DFT results

trigonal CaMg₂Bi₂(0001) covered by rhombohedral NaYS₂(0001); r2SCAN+rVV10; ideal work of separation 0.52 J/m2; shortest film–substrate distance 2.71 Å; interfacial dipole -1.79 eV
cubic Sc₃Al (space group Pm3̄m); HSE06; volume 22 Å³/atom
monoclinic BiMgO₃ (space group P2₁/c); r2SCAN + spin-orbit coupling; undoped Seebeck coefficient along the best-conducting direction at 900 K -442 μV K⁻¹; 900 K undoped thermopower along the axis of second-highest σ -335 μV K⁻¹; Seebeck coeff. (intrinsic, 3rd most conductive direction, 900 K) -242 μV K⁻¹
tetragonal BiOI(001) covered by fcc Al(100), coincidence cell 2; r2SCAN+rVV10; shortest film–substrate distance 3.50 Å; interfacial dipole -0.195 eV
trigonal InSnBi (space group P3m1); PBEsol; volume 28 Å³/atom
triclinic SrSe₂O₅ (space group P1̄); HSE06; calculated minimum direct band gap 4.78 eV; calculated band gap with SOC 4.73 eV
orthorhombic CuMgScSe₃ (space group Cmcm); r²SCAN; ω_max 300 1/cm; maximum ωLO(Γ) 300 1/cm; average phonon wavenumber 142 1/cm; Debye characteristic temperature from the first moment of the phonon spectrum 273 K; width of the widest forbidden frequency range between phonon bands 0 1/cm; E_ZPE 26.5 meV atom⁻¹
orthorhombic HfVTc(121) slab (space group Imma); r²SCAN; work function Φ 4.0 eV
gamma′-Co₄N; revTPSS; average DOS within approximately ±0.2 eV of the Fermi level 1.205 states/eV per atom; near-EF spin polarization -79.80 %; max. atomic spin moment ms 1.976 μ_B [lab value: Co4N (Pm-3m): ordered moment = 1.75 μB (film, for Co, 17 K, polarised neutron reflectivity at 0.5 T)]
tetragonal TaNbSn (space group I4mm); RPA@r2SCAN; formation energy from the elements -0.2 eV per atom
tetragonal TaMo₈ (space group I4/mmm); PBEsol; lowest zone-centre optic mode frequency (negative when imaginary) 127.4 1/cm
β-Mo₂N(001) covered by bcc W(100), coincidence cell 4; r2SCAN+rVV10; ideal work of separation 6.74 J/m2; shortest film–substrate distance 2.06 Å; work function difference (W minus Mo₂N) 0.893 eV